Simulation summary

Bi2MgAlO6 (space group P21/c)
functional: r2SCAN
O 2p PDOS per atom integrated over occupied states: 5.1
mean energy of the filled oxygen 2p states measured from the Fermi level: -2.97 eV

V2S (space group P4/nmm)
functional: r2SCAN+rVV10
compression modulus: 80 GPa

BaAu2SnS4 (space group I222), conduction electrons
functional: HSE06 + SOC
thermopower S with 1e+18 carriers/cm³ at 900 K: -533 μV/K
thermopower S with 1e+19 carriers/cm³ at 900 K: -338 μV/K
thermopower S with 1e+20 carriers/cm³ at 900 K: -164 μV/K
thermopower S with 1e+21 carriers/cm³ at 900 K: -75 μV/K

Ba2CaH6 (space group P-3m1)
functional: r2SCAN
mean atoms-in-molecules (AIM) charge on Ba: 1.44 e
mean atoms-in-molecules (AIM) charge on Ca: 1.48 e
mean atoms-in-molecules (AIM) charge on H: -0.73 e

Rb2Zn3(P2O7)2 (space group P21)
functional: r2SCAN + SOC
r2SCAN-calculated gap including spin-orbit effects: 4.93 eV

Heusler FeCo2Ge (space group Fm-3m), titanium-on-cobalt substitution (Ti_{Co}), substituted fraction x = 1/16
functional: PBEsol
remark: doubtful
energy of substitution: -0.36 eV

SrGaAl3 (space group I4mm)
functional: r2SCAN
unscreened Drude plasma energy: 4.18 eV
minimum Drude plasma frequency over polarization directions: 2.55 eV
lowest-energy plasmon: 13.10 eV
solar absorptance of an opaque sample: 41 %
light transmittance τ_v of a 10 nm layer: 14 %
hyperbolic bandwidth: 0.20 eV

SrSnVO5 (space group C2/c)
functional: r2SCAN+U
mean atoms-in-molecules (AIM) charge on Sr: 1.66 e
mean atoms-in-molecules (AIM) charge on Sn: 2.59 e
mean atoms-in-molecules (AIM) charge on V: 2.11 e
mean atoms-in-molecules (AIM) charge on O: -1.27 e

KBr2Cl (space group Cm)
functional: r2SCAN+rVV10
electron effective mass along a direction 14° from [101]: 0.40 m_0
conduction-band effective mass along b: 3.5 m_0
electron effective mass along a direction 16° from [10−1]: 12 m_0

RbLiCdS2 (space group I-4m2)
functional: r2SCAN+rVV10
Pugh's ductility index (B/G): 1.82
speed of longitudinal sound waves: 3.72 km s⁻¹
transverse elastic wave velocity v_t: 2.10 km s⁻¹
mean acoustic wave velocity: 2.33 km s⁻¹
T_Debye: 241 K
minimum lattice thermal conductivity: 0.53 W/(m K)

kyawthuite (BiSbO4) (space group C2/c)
functional: revPBE+D3
formation energy per atom: -1.36 eV atom⁻¹

NaTl2NpCl6 (space group C2/m)
functional: r2SCAN+U
Np magnetic moment: 3.69 μ_B

Au2In3Sb (space group P-4m2)
functional: r2SCAN+SOC
calculated band-gap energy: 0.00 eV

Si3C(100) surface (space group P-4m2), top layer a half layer of SiC, then 2 Si
functional: r2SCAN
vertical relaxation of surface silicon (negative towards the centre of the slab): -0.44 Å
vertical relaxation of surface carbon (negative towards the centre of the slab): -0.49 Å

ZrTi2AgN (space group P4/mmm), +2% uniaxial strain along [110]
functional: PBEsol
lowest Γ-point phonon frequency excluding acoustic modes (imaginary reported as negative): 118.0 1/cm

ZnO (space group I4/m)
functional: r2SCAN+D3(BJ)
cell volume per atom: 13.9 Å3/atom
lab value: ZnO (P63mc): volume = 11.90 Å³/atom (293 K, diffraction)

TaGa3 (space group I4/mmm)
functional: r2SCAN
plasma frequency: 2.5 eV
v_F,rms: 0.47 ×10⁶ m/s
electron–phonon coupling-weighted log-average phonon energy ħω_log: 16 meV
λ-weighted rms phonon frequency √⟨ω²⟩: 18 meV
Eliashberg function moment 2∫ω α²F(ω) dω: 54 meV²
phonon energy at 50% of the integrated e-ph coupling strength λ: 16 meV

C10H8Br2Fe (space group P21), at 1 GPa
functional: r2SCAN+D3(BJ)
cell volume per atom: 10.6 Å3/atom
lab value: C10H8Br2Fe (P21) at ambient pressure: volume = 11.53 Å³/atom (100 K, diffraction)

Li2PdP2O7 (space group Imma)
functional: r2SCAN
formation energy per atom: -2.15 eV atom⁻¹

BaRh2F12 (space group P-1)
functional: r2SCAN+rVV10
electron effective mass along a direction 18° from [110]: 11 m_0
electron effective mass along a direction 19° from [1−10]: 19 m_0

orthorhombic LaInO3 (space group Pnma), vacancy on the oxygen sublattice (V_{O}), 4c (0.46, 0.25, 0.61)
functional: r2SCAN with HSE06 band edges
remark: further charges may be stable
E(+1/+2) - E_VBM: 2.67 eV
E_CBM - E(+1/+2): 1.63 eV
E(0/+1) - E_VBM: 2.79 eV
donor ionization energy (0/+1): 1.51 eV

Hg2BeTe3 (space group Cmc21)
functional: r2SCAN+rVV10
rms displacement of Te along the a axis at 298 K: 0.123 Å
rms displacement of Te along the b axis at 298 K: 0.125 Å
root mean square atomic displacement (Te, ∥ c, 298 K): 0.125 Å

La3AlO (space group Pm-3m), sheared by +3.38% between the [110] and [001] axes
functional: PBEsol
electron-phonon resistivity at 300 K: 20.9 μΩ-cm

IrSiTe (space group P21/c)
functional: r2SCAN
nearest-neighbour Ir–Si distance: 2.36 Å
nearest-neighbour Si–Te distance: 2.66 Å

ZnInBrCl2 (space group P21/m)
functional: r2SCAN+rVV10 shifted to the HSE06 gap
long-wavelength index of refraction: 2.06
high-frequency dielectric constant: 4.26
589 nm refractive index: 2.15
Δn (long-wavelength limit): 0.077
optical anisotropy Δn (589 nm): 0.115
reciprocal dispersive power: 15

GdTiO3 (space group Pnma)
functional: r2SCAN+U
α_a (300 K): -0.6 ppm/°C
b-axis CTE at 300 K: 14.5 ppm/°C
α_c(300 K): 12.5 ppm/°C

RbVO2(SO4)·3H2O (space group P21)
functional: r2SCAN
S 3p PDOS per atom integrated over occupied states: 1.2
normalized first moment of the occupied S 3p projected density of states about the VBM: -5.94 eV
O 2p PDOS per atom integrated over occupied states: 4.9
normalized first moment of the occupied O 2p projected density of states about the VBM: -2.65 eV

Ag2CdSiSe4 (space group I-42m), strontium-on-silver substitution (Sr_{Ag}), at the chemical potential limit most favorable to the defect
functional: r2SCAN+rVV10 with HSE06 band edges
formation energy at the VBM for charge state +1: 0.62 eV
formation energy at the VBM for charge state 0: 2.00 eV

Tb5Tl3 (space group P63/mcm)
functional: r2SCAN
electronic density of states at the Fermi level N(E_F): 1.13 per eV per atom

Mg2PtCu (space group Fm-3m)
functional: r2SCAN
mean atoms-in-molecules (AIM) charge on Mg: 1.60 e
mean atoms-in-molecules (AIM) charge on Pt: -2.46 e
mean atoms-in-molecules (AIM) charge on Cu: -0.74 e

2D heterostructure CaI2/GeS
functional: r2SCAN+rVV10 with HSE06 band edges
conduction-band edge of CaI2 above that of GeS: 0.637 eV

LaAs3O9 (space group Cmcm)
functional: r2SCAN
m_h* along a: 1.3 m_0
effective mass of holes in the b direction: 1.4 m_0
effective hole mass along the crystallographic c axis: 13 m_0